DFT results

Crystal; Space group; System; Method; Remark; Result; experiment
Pt3Ag2; I4/mmm; -; r²SCAN; -; "interband ε2 (3 eV) 10; interband ε2 (5 eV) 4.4"; -
chalcopyrite CuInSe2; I-42d; -; rev-vdW-DF2; -; "isotropic shear modulus 20.4 GPa; isotropic Young's modulus 54.7 GPa; isotropic Poisson's ratio 0.339; elastic constant C11 72.2 GPa; elastic constant C12 48.6 GPa; elastic constant C13 48.7 GPa"; shear modulus 21.81 GPa (polycrystal, 295 K, from pulse-echo speeds of sound), Young's modulus 68.8 GPa (chalcopyrite, ultrasound), Poisson's ratio 0.35 (polycrystal, 295 K, from pulse-echo speeds of sound)
BiAlO3; Pna2_1; -; r²SCAN; -; calculated band gap 3.72 eV; -
Fe4Co; Fmmm; -; r²SCAN; -; "shear modulus 87.9 GPa; Young's modulus 228 GPa; Poisson ratio 0.30; density 8.14 g/cm³; hydrostatic bulk modulus 188 GPa; universal anisotropy index 0.82"; -
RbCrUO6(OH)·H2O; P21/c; -; r²SCAN; -; "energy above hull 0.0 meV/atom; cohesive energy 4.90 eV/atom; density 4.14 g/cm³; formation energy with spin-orbit coupling -2.087 eV/atom"; -
V10Mo; C2/m; -; r²SCAN; -; log moment slope with log volume 11.2; -
Li2Sb; P-62c; -; r2SCAN with spin–orbit coupling; The undoped crystal's own electrons and holes change the coefficient by 10 μV/K or more up to 10²¹ per cm³ at 300 K, up to 10²¹ at 600 K and up to 10²¹ at 900 K, and the second set's often at heavier doping and lower temperature too. Those values, of which some even have their sign reversed, hang on the overlap, and on giving electrons and holes the same relaxation time. r2SCAN can close a real gap. HSE06 gives these bands no gap; "undoped Seebeck coefficient with scattering by density of states (300 K) -30 μV/K; undoped Seebeck coefficient with scattering by density of states (600 K) -43 μV/K; undoped Seebeck coefficient with scattering by density of states (900 K) -50 μV/K"; -
BaSnN2; I-42d; -; PET-OMAD-S (machine-learned potential); -; "elastic constant C44 37.47 GPa; Poisson's ratio (Hill average) 0.341; longitudinal speed of sound in a polycrystal 4.357 km/s; transverse speed of sound in a polycrystal 2.142 km/s; elastic Debye temperature 271.8 K"; -
La4IrZn; F-43m; -; r²SCAN; -; "interband ε2 (3 eV) 9.7; interband ε2 (5 eV) 6.4"; -
Na3Mn2US6; C2/m; -; r²SCAN; -; "field gradient Vzz (Mn) 0.78 ×10²¹ V/m²; field gradient's asymmetry (Mn) 0.01; quadrupole coupling size (Mn) 6.20 MHz; highest NQR line (Mn) 1.86 MHz"; -
BaSrTi2O6(110) slab; I4mm; terminated by Ti2O4 over BaSrO2, from the bulk band edges; HSE; -; surface electron affinity 3.91 eV; -
Ag2AuIn; P4/mmm; cell parameters taken from Pd2AuIn; GGA-PBEsol; -; lowest optical phonon at the zone centre (negative if imaginary) 86.54 cm⁻¹; -